DFT results

Calculations on rhombohedral perovskite KO3Nb with DFT (PBEsol) yield an entropy at 298.15 K of 105.10 J/(mol K).

With PET-OMAD-S (machine-learned potential), we obtain for YHg in #221 a mean linear thermal expansion coefficient at 300 K of 15.94 10⁻⁶/K, a mean Grüneisen parameter at 300 K of 1.936, a heat capacity at constant pressure at 300 K of 50.44 J/(mol K) and an entropy at 298.15 K of 100.46 J/(mol K).

With PBEsol, quasi-harmonic to first order, at constant pressure, with the electrons' part, if any, we obtain for V-phase Sc2AlSi2 a heat capacity at constant pressure at 300 K by PBEsol of 112.5 J/(mol K).

Calculations on rutile SnO2 in P42/mnm (started as Pnnm) with DFT (PBEsol) yield a lowest optical phonon at the zone centre (negative if imaginary) of 102.8 cm⁻¹, a mean linear thermal expansion coefficient at 300 K of 3.444 10⁻⁶/K, a thermal expansion coefficient across the c axis at 300 K of 3.146 10⁻⁶/K, a thermal expansion coefficient along the c axis at 300 K of 4.041 10⁻⁶/K, a mean Grüneisen parameter at 300 K of 0.752 and a heat capacity at constant pressure at 300 K of 56.61 J/(mol K). When it is measured, the linear thermal expansion coefficient is 4.32 10⁻⁶/K (tetragonal), the linear thermal expansion coefficient is 4 10⁻⁶/K (rutile, in the basal plane), the linear thermal expansion coefficient is 3.9 10⁻⁶/K (cassiterite, along c, 313 K), the Grüneisen parameter is 0.892 (rutile, 298 K, thermodynamic, from measured expansion, bulk modulus and heat capacity) and the heat capacity is 52.59 J/(mol K) (298.15 K, evaluated compilation).

Calculations on CsCl-type CsBr (at 2 GPa) with DFT (PBEsol) yield a mean linear thermal expansion coefficient at 300 K of 28.48 10⁻⁶/K, a mean Grüneisen parameter at 300 K of 1.878, a heat capacity at constant pressure at 300 K of 51.70 J/(mol K) and an entropy at 298.15 K of 104.44 J/(mol K). When CsBr (CsCl structure, Pm-3m) at ambient pressure is measured, the Grüneisen parameter is 2.026 (300 K). When CsBr (Pm-3m) at ambient pressure is measured, the heat capacity is 52.9 J/(mol K) (298 K). When CsBr (cubic, Pm-3m) at ambient pressure is measured, the linear thermal expansion coefficient is 48 10⁻⁶/K (single crystal) and the standard entropy is 117 J/(mol K).

With DFT (PBEsol), we obtain for ZrPd2 in #139 a lowest optical phonon at the zone centre (negative if imaginary) of 133.4 cm⁻¹, a mean linear thermal expansion coefficient at 300 K of 10.21 10⁻⁶/K, a thermal expansion coefficient across the c axis at 300 K of 9.524 10⁻⁶/K, a thermal expansion coefficient along the c axis at 300 K of 11.58 10⁻⁶/K, a mean Grüneisen parameter at 300 K of 2.157 and a heat capacity at constant pressure at 300 K of 74.73 J/(mol K).

Calculations on OsO2 in #136 with PET-OMAD-S (machine-learned potential) yield a lowest optical phonon at the zone centre (negative if imaginary) of 153.6 cm⁻¹, a mean linear thermal expansion coefficient at 300 K of 2.577 10⁻⁶/K, a mean Grüneisen parameter at 300 K of 0.765, a heat capacity at constant pressure at 300 K of 54.24 J/(mol K) and an entropy at 298.15 K of 52.50 J/(mol K). When it is measured, the linear thermal expansion coefficient is 0 10⁻⁶/K (rutile, along c, 298 K), the heat capacity is 57.09 J/(mol K) (tetragonal, 298 K) and the standard entropy is 51.882 J/(mol K) (298 K).

Calculations on La2PSe in #123 with PET-OMAD-S (machine-learned potential) yield a mean linear thermal expansion coefficient at 300 K of 15.56 10⁻⁶/K, a mean Grüneisen parameter at 300 K of 2.148, a heat capacity at constant pressure at 300 K of 98.96 J/(mol K) and an entropy at 298.15 K of 155.12 J/(mol K).

Calculations on (CNCl)(CCl4) in P3m1 with PET-MAD, harmonic (on a structure that the potential relaxed and DFT didn't) yield a ratio of the lowest phonon gap's upper edge to its lower (1 if there is no gap) by a learned potential of 1.96, a zero-point energy by a learned potential of 64.5 meV per atom, a vibrational entropy at 298 K by a learned potential of 290.4 J/(mol K) and a harmonic heat capacity at 298 K by a learned potential of 157.6 J/(mol K).

With DFT (PBEsol), we obtain for D022-TiGa3 in I4/mmm a lowest optical phonon at the zone centre (negative if imaginary) of 113.3 cm⁻¹, a mean linear thermal expansion coefficient at 300 K of 13.36 10⁻⁶/K, a thermal expansion coefficient across the c axis at 300 K of 13.98 10⁻⁶/K, a thermal expansion coefficient along the c axis at 300 K of 12.13 10⁻⁶/K, a mean Grüneisen parameter at 300 K of 1.759 and a heat capacity at constant pressure at 300 K of 96.76 J/(mol K).

With DFT (PBEsol), we obtain for AlB2-type TiB2 in #191 (at 7.5 GPa) a lowest optical phonon at the zone centre (negative if imaginary) of 545.6 cm⁻¹, a mean linear thermal expansion coefficient at 300 K of 4.080 10⁻⁶/K, a thermal expansion coefficient across the c axis at 300 K of 3.074 10⁻⁶/K, a thermal expansion coefficient along the c axis at 300 K of 6.093 10⁻⁶/K, a mean Grüneisen parameter at 300 K of 1.246 and a heat capacity at constant pressure at 300 K of 42.42 J/(mol K). Measurements on TiB2 (P6/mmm) at ambient pressure find a linear thermal expansion coefficient of 7.5 10⁻⁶/K (polycrystal, 298 to 1273 K) and a heat capacity of 10.551 cal/(mol K) (298 K). Measurements on TiB2 (hexagonal, P6/mmm) at ambient pressure find a linear thermal expansion coefficient of 6.6 10⁻⁶/K (in the basal plane, 298 to 1273 K) and a linear thermal expansion coefficient of 8.6 10⁻⁶/K (along c, 298 to 1273 K).

Calculations on CdZn2SSe2 in #119 with PET-OMAD-S (machine-learned potential) yield a lowest optical phonon at the zone centre (negative if imaginary) of 48.48 cm⁻¹, a mean linear thermal expansion coefficient at 300 K of 6.117 10⁻⁶/K, a mean Grüneisen parameter at 300 K of 0.674, a heat capacity at constant pressure at 300 K of 141.48 J/(mol K) and an entropy at 298.15 K of 218.16 J/(mol K).

With PET-OMAD-S (machine-learned potential), we obtain for SrGaSiH in P3m1 a lowest optical phonon at the zone centre (negative if imaginary) of 127.7 cm⁻¹, a mean linear thermal expansion coefficient at 300 K of 17.73 10⁻⁶/K, a thermal expansion coefficient across the c axis at 300 K of 6.311 10⁻⁶/K, a thermal expansion coefficient along the c axis at 300 K of 40.58 10⁻⁶/K, a mean Grüneisen parameter at 300 K of 1.484 and a heat capacity at constant pressure at 300 K of 77.20 J/(mol K).

With DFT (PBEsol), we obtain for RbInTe2 in #140 a lowest optical phonon at the zone centre (negative if imaginary) of 42.82 cm⁻¹, a mean linear thermal expansion coefficient at 300 K of 27.52 10⁻⁶/K, a thermal expansion coefficient across the c axis at 300 K of 33.06 10⁻⁶/K, a thermal expansion coefficient along the c axis at 300 K of 16.43 10⁻⁶/K, a mean Grüneisen parameter at 300 K of 1.263 and a heat capacity at constant pressure at 300 K of 100.96 J/(mol K).

Calculations on Nb in Im-3m with DFT (PBE) yield a mean linear thermal expansion coefficient at 300 K of 7.760 10⁻⁶/K, a mean Grüneisen parameter at 300 K of 1.785, a heat capacity at constant pressure at 300 K of 25.23 J/(mol K) and an entropy at 298.15 K of 36.14 J/(mol K). Measurements on it find a linear thermal expansion coefficient of 7.1 10⁻⁶/K (bcc, 298 K), a Grüneisen parameter of 1.6 (bcc, 293 K), a heat capacity of 24.6 J/(mol K) (bcc) and a standard entropy of 37 J/(mol K).

Calculations on KCuIn2S4 in I-4m2 with PET-MAD, quasi-harmonic to first order, at constant pressure, on a structure that the potential relaxed and DFT didn't yield a heat capacity at constant pressure at 300 K by a learned potential of 188.0 J/(mol K).